Computed values

HfZrO₂Se₂ in R3
functional: HSE06
calculated Eg^dir: 3.20 eV

Sr₃Fe₂O₅Cl₂ in I4/mmm
functional: r2SCAN
calculated Eg^dir: 1.85 eV
lab value: band gap = 2.2 eV (ellipsometry)

CsCaBiCl₆ in P312
functional: HSE06
calculated Eg^dir: 5.11 eV
calculated fundamental gap including spin–orbit effects: 3.88 eV

LiBa₂AgH₆ in P4/mmm
functional: HSE06
calculated Eg^dir: 1.47 eV
crystal density: 4.88 g/cm3
energy relative to competing phases: 32 meV/atom

CsAuS in Pnma
functional: HSEsol
calculated Eg^dir: 2.83 eV
crystal density: 5.25 g/cm3

cesium antimony iodide in P3̄m1
functional: HSE06
calculated Eg^dir: 1.87 eV

HgNiF₆ in R3̄
functional: HSE06
calculated Eg^dir: 4.18 eV

CsK₂As₇ in P1̄
functional: HSE06
calculated Eg^dir: 2.25 eV

scheelite-type sodium perrhenate
functional: HSE06
calculated Eg^dir: 5.14 eV

Zn₂AlPS₂ in P3m1
functional: r2SCAN+rVV10
calculated Eg^dir: 2.51 eV

Be₅Si₅C₆N₂ in P3m1
functional: HSE06
calculated Eg^dir: 1.79 eV

Y₃SbSe₆ in P2₁/m
functional: HSE06
calculated Eg^dir: 2.10 eV

Cs₃Bi₂I₆Cl₃ in P3̄m1
functional: PBE
calculated Eg^dir: 2.17 eV
lab value: optical gap = 2.07 eV

ditellurium chloride in C2/m
functional: HSEsol
calculated Eg^dir: 0.93 eV
calculated fundamental gap including spin–orbit effects: 0.75 eV
crystal density: 5.06 g/cm3
energy relative to competing phases: 24 meV/atom
lab value: Te2Cl (Pnma): density = 5.08 g/cm³ (single crystal, X-ray)

monoclinic Ga2S3 in Cc
functional: HSE06
calculated Eg^dir: 2.95 eV
lab value: optical gap = 3.44 eV (α, monoclinic)

uranyl selenite in P2₁/m
functional: HSE06+D3
calculated Eg^dir: 4.27 eV
crystal density: 6.36 g/cm3
energy relative to competing phases: -54 meV/atom